Simulation summary

r2SCAN run on ZnSc6S4 [No. 63] finished: volume = 18.8 Å³/atom
r2SCAN run on Fe3NiPt6 [No. 11] finished: volume = 14.1 Å³/atom
SevenNet-l3i5 (machine-learned potential) run on Ag2ZnPbTe4 [No. 82] finished: volume = 34.3 Å³/atom
PBEsol run on HgMg2Zn2SeTe4 [No. 8] finished: volume = 30.1 Å³/atom
r2SCAN run on Ag2HgSnTe2S2 [C2] finished: volume = 29.0 Å³/atom
PET-OMat-S (machine-learned potential) run on Cr4AsP [No. 123], m/n superlattice, m = 1, n = 1 (remark: not the ground state) finished: volume = 14.6 Å³/atom
r2SCAN run on Mg4AgAu15 [No. 123] finished: volume = 17.3 Å³/atom
SevenNet-l3i5 (machine-learned potential) run on Rb2LaBiS4 [No. 10] finished: volume = 30.3 Å³/atom
PET-OMAD-S (machine-learned potential) run on SrCa2P2 [P-3m1] finished: volume = 27.7 Å³/atom
MS-PBEl run on Ta3NbCr2 [No. 123] finished: volume = 15.6 Å³/atom
r2SCAN+D3(BJ) run on C10H14N4O3 [No. 2] (remark: doubtful: the cell isn't fully relaxed) finished: volume = 9.2 Å³/atom; vs experimental value: volume 9.83 Å³/atom (298 K, diffraction)
r2SCAN+U run on A-site-ordered perovskite HoCu3Mn4O12 finished: volume = 9.5 Å³/atom
r2SCAN run on CuZn3O(PO4)2 [No. 12] finished: volume = 11.1 Å³/atom
vdW-DF3-opt2 run on W3Ir [No. 223] finished: volume = 15.6 Å³/atom
r2SCAN run on ThNiAl4Si2 [P4/mmm] finished: volume = 17.1 Å³/atom
r2SCAN run on MgY2S3 [No. 164] finished: volume = 20.1 Å³/atom